Task: estimate the r2SCAN+U result for La3Mn2Sb3O14 (R-3m).
Answer: electron effective mass 0.44 m_0

Q: What does r²SCAN give for trigonal Ni₂PaThAs₂ (P3̄m1)?
A: The real relative permittivity (n² − k²) at 633 nm is 9.3 and the imaginary part of the dielectric function at 633 nm is 18.

Q: What does HSE06+SOC give for the Al₀.₃₁₂₅Ga₀.₆₈₇₅As₀.₁₈₇₅Sb₀.₈₁₂₅–MgSTe (Te fraction 0.5625) heterointerface on a (110) GaSb substrate?
A: The barrier height for holes going from Al₀.₃₁₂₅Ga₀.₆₈₇₅As₀.₁₈₇₅Sb₀.₈₁₂₅ to MgS₀.₄₃₇₅Te₀.₅₆₂₅ is 1.622 eV, the calculated energy gap of Al₀.₃₁₂₅Ga₀.₆₈₇₅As₀.₁₈₇₅Sb₀.₈₁₂₅ is 0.749 eV and the calculated energy gap of MgS₀.₄₃₇₅Te₀.₅₆₂₅ is 2.817 eV.

Task: estimate the r2SCAN+SOC result for tetragonal Bi₃Cu₃Ag (I4mm).
Answer: near-Fermi-level density of states (DOS, window half-width ≈ 0.2 eV) 0.299 states/eV per atom

Q: What does rev-vdW-DF2 give for monoclinic NiInAg₂F₈ (P2/m)?
A: The near-Fermi-level density of states (DOS, window half-width ≈ 0.4 eV) is 0.511 states/eV per atom, the spin polarization around the Fermi energy is 8.62 % and the max. atomic spin moment ms is 1.137 μ_B.

Task: estimate the r²SCAN result for orthorhombic InYLa₃ (Cmcm).
Answer: first-neighbor distance r(Y–In) 3.46 Å and NN La–La separation 3.47 Å

Q: What does r2SCAN+rVV10 give for Ca2SnSe4 (Pnma)?
A: The B/G ratio is 2.50, the speed of sound (longitudinal) is 3.76 km/s, the sound velocity vT (shear mode) is 1.92 km/s, the average speed of sound is 2.15 km/s, the ΘD is 206 K and the minimum phonon thermal conductivity is 0.44 W/m·K.

Task: estimate the r²SCAN result for orthorhombic ZnAuMg (Imma).
Answer: V/N 17 Å³ per atom

Task: estimate the r²SCAN result for the CaFe2O4-type Al₂MgO₄ (001) surface.
Answer: surface IP 7.2 eV

Task: estimate the r2SCAN+rVV10 result for monoclinic CdCaKBr₅ (C2/c).
Answer: electron effective mass 0.44 m_0

Task: estimate the r²SCAN result for hexagonal Nb₄CuS₈ (P6₃/mmc).
Answer: first-neighbor distance r(Nb–S) 2.45 Å and first-neighbor distance r(Cu–S) 2.47 Å

Task: estimate the HSE06 result for Li substituting for Zn in tetragonal Zn₂GeSiP₄ (I4̄) (2c position, (x, y, z) = (0, 0.5, 0.25)).
Answer: ε(0/-) − Ev 0.04 eV and Ec − ε(0/-) 1.85 eV

Q: What does r²SCAN give for trigonal Sn₂Pt₃Ti₃Si (P3m1)?
A: The crystal density is 9.768 g/cc, the mean distance to the closest neighbouring atom is 2.577 Å, the a-axis length is 4.293 Å, the unit-cell parameter c is 10.59 Å and the mean distance between the tin site and the 4 closest atoms is 2.668 Å.

Task: estimate the r²SCAN result for orthorhombic NbAsO₄ (Pna2₁).
Answer: elastic constant C44 41.2 GPa, elastic constant C55 42.7 GPa and elastic constant C66 23.9 GPa

Task: estimate the r2SCAN+rVV10 result for a film of trigonal Ca(OH)₂(0001) on face-centered cubic Pt(111), which rearranged (remark: this method missed its lab check).
Answer: out-of-plane static εr of the film 4.30

Q: What does HSE06+SOC give for orthorhombic Ir₂CaB₂ (Fddd)?
A: The S (undoped, τ ∝ 1/DOS, 300 K) is 3 μV K⁻¹, the S (undoped, τ ∝ 1/DOS, 600 K) is 5 μV K⁻¹ and the S (undoped, τ ∝ 1/DOS, 900 K) is 7 μV K⁻¹.

Q: What does HSE06 give for hexagonal LaBr₃?
A: The V/N is 32 Å³ per atom.
Measurements on it find a volume of 30.98 Å³/atom (diffraction).

Task: estimate the HSE06 result for tetragonal RuCuAc₂O₆ (I4/m).
Answer: calculated minimum direct band gap 1.51 eV

Q: What does r2SCAN+U with the gap of HSE06, with independent particles give for double perovskite MoNiSr₂O₆ (I4/m)?
A: The imaginary part of the film's refractive index at 193 nm is 0.74 and the 193 nm refractive index (RI) of the film is 1.18.

Task: estimate the r²SCAN result for the monoclinic Ta₃Te (001) surface (C2/m).
Answer: surface energy per unit area 0.0 J/m2

Task: estimate the r²SCAN result for tetragonal Pt₉WMg₂ (P4/mmm).
Answer: avg. Bader charge (Mg) 1.66 e, avg. Bader charge (W) 1.45 e and avg. Bader charge (Pt) -0.53 e

Q: What does r2SCAN+SOC give for C20H18S2 (Cmc21)?
A: The r²SCAN bandgap including SOC is 3.44 eV.

Task: estimate the r2SCAN+rVV10 result for orthorhombic AgYBaSe₃ (Cmcm) (300 K).
Answer: frequency ω at which the normalized cumulative κL reaches 50% 37 cm-1 and frequency ω at which the normalized cumulative κL reaches 90% 106 cm-1

Task: estimate the r2SCAN+rVV10 result for melt-quenched amorphous B–C–N–H (63 at.% B, 7 at.% C, 12 at.% N and 18 at.% H, mass density 1.759 g cm⁻³) (remark: a learned potential made the glass; this method failed its lab check; its conductivities tend to be low).
Answer: κAF(100 K) 0.332 W/m·K, κAF(150 K) 0.537 W/m·K, κAF(200 K) 0.721 W/m·K, κAF(250 K) 0.874 W/m·K, κAF(400 K) 1.17 W/m·K and κAF(500 K) 1.28 W/m·K

Task: estimate the r²SCAN result for the trigonal Re₆W₂B (011̄2) surface (P3̄m1).
Answer: surface energy per unit area 2.6 J/m2

Task: estimate the QSGW result for tetragonal TiSiO₄ (I4₁/a) (uniaxially strained by +3% along [110]).
Answer: calculated band gap Eg 5.0 eV

Task: estimate the r²SCAN result for orthorhombic Ni₂Mn₂GeSi (Pmc2₁).
Answer: Ge-site Vzz 1.53 ×10²¹ V/m², germanium electric field gradient (EFG) asymmetry parameter 0.80, Ge NQCC (absolute value) 7.26 MHz, Ge NQR frequency ν_NQR (highest line) 1.14 MHz, Si-site Vzz 0.95 ×10²¹ V/m² and silicon electric field gradient (EFG) asymmetry parameter 0.34

Task: estimate the r2SCAN+rVV10 result for trigonal Cd₂Ca₄As₂Se₃ (P3̄m1).
Answer: modulus of rigidity 35 GPa and modulus of elasticity 87 GPa

Task: estimate the r²SCAN result for orthorhombic Al₅Cu₃La (Cmcm).
Answer: width of the hyperbolic region 0.00 eV and mean ε2 over 800–2500 nm (interband only, no Drude term) 47

Task: estimate the r2SCAN+rVV10 shifted to the HSE06 gap result for orthorhombic CuLaBaTe₃ (Cmcm).
Answer: refractive index in the long-wavelength limit 2.79, ε_inf 7.78, refractive index n (λ = 589 nm) 3.20, long-wavelength refractive-index anisotropy 0.092, optical anisotropy Δn (589 nm) 0.162 and direct absorption edge (α = 1 μm⁻¹) 1.92 eV

Q: What does r²SCAN give for orthorhombic MnWB (Pnma)?
A: The incompressibility is 307 GPa.

Task: estimate the r²SCAN result for Hg2CdO2(SeO4) (P-1).
Answer: energy above the convex hull 0.0 meV per atom, atomisation energy per atom 2.94 eV per atom, crystal density 7.35 g/cc and formation energy per atom including spin-orbit coupling -0.781 eV per atom